r2SCAN gives YbPSO7 (space group P1) a V/N of 15.6 Å3/atom.
r2SCAN+D4 gives LuGeTe₄ (space group Cmcm, no. 63) a V/N of 31.4 Å3/atom.
r2SCAN gives ThCoAl₂Ge (space group I4mm, no. 107) a V/N of 18.2 Å3/atom.
r2SCAN predicts that BaCu₂Se₂ (space group I4/mmm, no. 139) (-0.5% biaxial strain in the (001) plane) has a V/N of 21.4 Å3/atom. As measured, unstrained BaCu2Se2 (I4/mmm) has a volume of 21.52 Å³/atom (diffraction).
PBE gives Cu (space group Fm3̄m, no. 225) a V/N of 12.0 Å3/atom. Experimentally, Cu (Fm-3m) has a volume of 11.49 Å³/atom (180 K, diffraction).
r2SCAN predicts that Zr₄TcB₂As (space group I4/mcm, no. 140) has a V/N of 15.9 Å3/atom.
r2SCAN+U+rVV10 gives TlNbO₃ (space group R3̄, no. 148) a V/N of 17.0 Å3/atom.
r2SCAN predicts that BaPtAg₃ (space group I4mm, no. 107) has a V/N of 23.3 Å3/atom.
r2SCAN predicts that CaMn₂B₂ (space group I4/mmm, no. 139) has a V/N of 13.9 Å3/atom.
r2SCAN predicts that TiAu₂Zn (space group P4/mmm, no. 123) has a V/N of 16.7 Å3/atom.
PET-MAD-S 1.6 (machine-learned potential) gives wurtzite AlN (-0.5% biaxial strain in the (10-10) plane) a V/N of 10.3 Å3/atom. Experiment gives unstrained AlN (P63mc) a volume of 10.43 Å³/atom (diffraction).
GFN1-xTB (tight binding) predicts that zinc-blende BeSe (space group F-43m) (at 5 GPa) has a V/N of 16.2 Å3/atom.
r2SCAN gives Ni₃GaSb (space group P6̄m2, no. 187) a V/N of 13.8 Å3/atom.
LDA gives BaHgO₂ (space group R3̄m, no. 166) (-1.5% biaxial strain in the (0001) plane) a V/N of 21.5 Å3/atom. Measurements on unstrained BaHgO2 (P6322) find a volume of 20.59 Å³/atom (diffraction).
r2SCAN+rVV10 predicts that LiCrTeSe (space group R3m, no. 160) has a V/N of 20.8 Å3/atom.
r2SCAN predicts that TaFeGe (space group P4/nmm, no. 129) has a V/N of 14.7 Å3/atom.
r2SCAN+U gives NaSrFeF₆ (space group P3̄1c, no. 163) a V/N of 14.9 Å3/atom. Measurements on NaSrFeF6 (P212121) find a volume of 14.51 Å³/atom (diffraction).
r2SCAN predicts that Na₂ZnSiS₄ (space group I4̄, no. 82) has a V/N of 22.0 Å3/atom.
r2SCAN gives TbMo₆As₂S₆ (space group R3̄, no. 148) a V/N of 18.6 Å3/atom.
r2SCAN predicts that FeSi₄P₄ (space group P1, no. 1) has a V/N of 15.9 Å3/atom.
r2SCAN predicts that 211 MAX phase Nb₂AlC has a V/N of 14.5 Å3/atom.
PET-MAD-S 1.6 (machine-learned potential) predicts that Mo2SbP (space group P-6m2) has a V/N of 16.8 Å3/atom.
r2SCAN predicts that cubic double perovskite Cs₂BiCuBr₆ has a V/N of 33.8 Å3/atom.
r2SCAN predicts that NaIrS₂ (space group R3m, no. 160) has a V/N of 18.1 Å3/atom.